Ionization energy
- yttrium: 6.22 eV
- germanium: 7.90 eV
- plutonium: 6.03 eV
- Es: 6.37 eV
- lead: 7.42 eV
- astatine: 9.32 eV